DFT results

r²SCAN+U gives CrLaMnO6 (P-31c) an electric field gradient Vzz at La of -6.65 ×10²¹ V/m², a η of the EFG at La of 0.00, an unsigned quadrupole coupling constant (QCC) of La of 33.1 MHz, a max. NQR freq. (La) of 7.10 MHz, an electric field gradient Vzz at Mn of 0.23 ×10²¹ V/m² and a η of the EFG at Mn of 0.00.
r²SCAN+U predicts that Ca5Co2Sc2O12 (C2) has an electric field gradient Vzz at Co of 12.9 ×10²¹ V/m², a η of the EFG at Co of 0.96, an unsigned quadrupole coupling constant (QCC) of Co of 131 MHz and a max. NQR freq. (Co) of 25.3 MHz.
r2SCAN predicts that MnN4Na2U (P2/m) has an electric field gradient Vzz at Mn of -7.01 ×10²¹ V/m², a η of the EFG at Mn of 0.36, an unsigned quadrupole coupling constant (QCC) of Mn of 55.9 MHz and a max. NQR freq. (Mn) of 16.4 MHz.
r2SCAN predicts that AcHgH2F8 (P-1) has an electric field gradient Vzz at Ac of 33.8 ×10²¹ V/m², a η of the EFG at Ac of 0.91, an electric field gradient Vzz at H of 2.31 ×10²¹ V/m², a η of the EFG at H of 0.06, an unsigned quadrupole coupling constant (QCC) of H of 0.159 MHz and a max. NQR freq. (H) of 0.122 MHz.
r2SCAN gives CrCu2S8Ti3 (R-3m) an electric field gradient Vzz at Cu of 1.01 ×10²¹ V/m², a η of the EFG at Cu of 0.00, an unsigned quadrupole coupling constant (QCC) of Cu of 5.37 MHz, a max. NQR freq. (Cu) of 2.69 MHz, an electric field gradient Vzz at Cr of 1.26 ×10²¹ V/m² and a η of the EFG at Cr of 0.00.
r2SCAN gives BaCaF4 (P4/mmm) an electric field gradient Vzz at Ba of -12.6 ×10²¹ V/m², a η of the EFG at Ba of 0.00, an unsigned quadrupole coupling constant (QCC) of Ba of 72.0 MHz, a max. NQR freq. (Ba) of 36.0 MHz, an electric field gradient Vzz at Ca of 1.25 ×10²¹ V/m² and a η of the EFG at Ca of 0.00.
r2SCAN predicts that AcO6RhRu (P312) has an electric field gradient Vzz at Rh of -13.0 ×10²¹ V/m², a η of the EFG at Rh of 0.64, an electric field gradient Vzz at Ac of -13.3 ×10²¹ V/m², a η of the EFG at Ac of 0.30, an electric field gradient Vzz at Ru of 4.28 ×10²¹ V/m² and a η of the EFG at Ru of 0.46.
r2SCAN predicts that CoIr3Si4Y2 (P-4m2) has an electric field gradient Vzz at Y of 4.48 ×10²¹ V/m², a η of the EFG at Y of 0.14, an electric field gradient Vzz at Co of -4.79 ×10²¹ V/m², a η of the EFG at Co of 0.00, an unsigned quadrupole coupling constant (QCC) of Co of 48.7 MHz and a max. NQR freq. (Co) of 10.4 MHz.
r2SCAN gives C2Ti3 MXene (P63/mmc) an electric field gradient Vzz at C of 0.40 ×10²¹ V/m² and a η of the EFG at C of 0.00.
r²SCAN+rVV10 gives AuBaLaSTe2 (Cmcm) an electric field gradient Vzz at Ba of -0.76 ×10²¹ V/m², an unsigned quadrupole coupling constant (QCC) of Ba of 4.33 MHz, a max. NQR freq. (Ba) of 2.17 MHz, an electric field gradient Vzz at La of -4.27 ×10²¹ V/m² and a η of the EFG at La of 0.20.
r²SCAN+rVV10 predicts that CsLiPaTe4 (P21/m) has an electric field gradient Vzz at Cs of 3.25 ×10²¹ V/m², a η of the EFG at Cs of 0.29, an unsigned quadrupole coupling constant (QCC) of Cs of 0.270 MHz, a max. NQR freq. (Cs) of 0.057 MHz, an electric field gradient Vzz at Li of -0.09 ×10²¹ V/m² and a η of the EFG at Li of 0.91.
r²SCAN+rVV10 predicts that Sb3Te (Cmcm) has an electric field gradient Vzz at Te of 13.5 ×10²¹ V/m² and a η of the EFG at Te of 0.08.
r2SCAN predicts that Sr2Rh3PtAs4 (P-4m2) has an electric field gradient Vzz at Sr of -0.42 ×10²¹ V/m², a η of the EFG at Sr of 0.42, an unsigned quadrupole coupling constant (QCC) of Sr of 3.08 MHz and a max. NQR freq. (Sr) of 0.505 MHz.
r²SCAN+U gives triphylite (LFP) an electric field gradient Vzz at Li of -0.082 ×10²¹ V/m², a η of the EFG at Li of 0.98, an unsigned quadrupole coupling constant (QCC) of Li of 0.079 MHz, a max. NQR freq. (Li) of 0.046 MHz, an electric field gradient Vzz at Fe of 16.9 ×10²¹ V/m² and a η of the EFG at Fe of 0.42. As measured, it has a field gradient asymmetry of 0.77 (for Fe, at 4.2 K, by Mössbauer spectroscopy, on a powder).
r2SCAN predicts that GeNa2O6Rh2 (C2/m) has an electric field gradient Vzz at Na of -0.74 ×10²¹ V/m², a η of the EFG at Na of 0.73, an unsigned quadrupole coupling constant (QCC) of Na of 1.87 MHz, a max. NQR freq. (Na) of 1.01 MHz, an electric field gradient Vzz at Rh of -1.35 ×10²¹ V/m² and a η of the EFG at Rh of 0.80.
r2SCAN gives PrTl3 (Pm-3m) an electric field gradient Vzz at Pr of 0.00 ×10²¹ V/m², an electric field gradient Vzz at Tl of 28.7 ×10²¹ V/m² and a η of the EFG at Tl of 0.00.
r²SCAN+rVV10 gives Sr2RhN (P4/mmm) an electric field gradient Vzz at N of -3.61 ×10²¹ V/m², a η of the EFG at N of 0.00, an unsigned quadrupole coupling constant (QCC) of N of 1.79 MHz and a max. NQR freq. (N) of 1.34 MHz.
r2SCAN gives AlCLa2Y (P4/mmm) an electric field gradient Vzz at Al of -0.35 ×10²¹ V/m², a η of the EFG at Al of 0.00, an unsigned quadrupole coupling constant (QCC) of Al of 1.23 MHz, a max. NQR freq. (Al) of 0.369 MHz, an electric field gradient Vzz at C of 0.10 ×10²¹ V/m² and a η of the EFG at C of 0.00.
r2SCAN gives InPtSr3 (C2/m) an electric field gradient Vzz at In of -9.20 ×10²¹ V/m², a η of the EFG at In of 0.48, an unsigned quadrupole coupling constant (QCC) of In of 172 MHz and a max. NQR freq. (In) of 28.1 MHz.
r2SCAN predicts that F8LiNaY2 (Cmcm) has an electric field gradient Vzz at Na of 0.70 ×10²¹ V/m², a η of the EFG at Na of 0.84, an unsigned quadrupole coupling constant (QCC) of Na of 1.76 MHz, a max. NQR freq. (Na) of 0.977 MHz, an electric field gradient Vzz at Li of -0.197 ×10²¹ V/m² and a η of the EFG at Li of 0.28.
r²SCAN+rVV10 gives Ag3Sc2Te6Y (C2/m) an electric field gradient Vzz at Y of 0.77 ×10²¹ V/m², a η of the EFG at Y of 0.36, an electric field gradient Vzz at Sc of -0.35 ×10²¹ V/m², a η of the EFG at Sc of 0.25, an unsigned quadrupole coupling constant (QCC) of Sc of 1.84 MHz and a max. NQR freq. (Sc) of 0.392 MHz.
r²SCAN+U predicts that H3NiO7SY (Pnma) has an electric field gradient Vzz at Y of -14.8 ×10²¹ V/m², a η of the EFG at Y of 0.07, an electric field gradient Vzz at Ni of 5.27 ×10²¹ V/m², a η of the EFG at Ni of 0.59, an unsigned quadrupole coupling constant (QCC) of Ni of 20.6 MHz and a max. NQR freq. (Ni) of 10.9 MHz.
r2SCAN predicts that α′-Ca(BH4)2 (I-42d) has an electric field gradient Vzz at Ca of -0.04 ×10²¹ V/m², a η of the EFG at Ca of 0.00, an unsigned quadrupole coupling constant (QCC) of Ca of 0.039 MHz, a max. NQR freq. (Ca) of 0.008 MHz, an electric field gradient Vzz at B of 0.119 ×10²¹ V/m² and a η of the EFG at B of 0.93.
r2SCAN predicts that AuCa6RhSr2 (Fm-3m) has an electric field gradient Vzz at Au of 0.00 ×10²¹ V/m².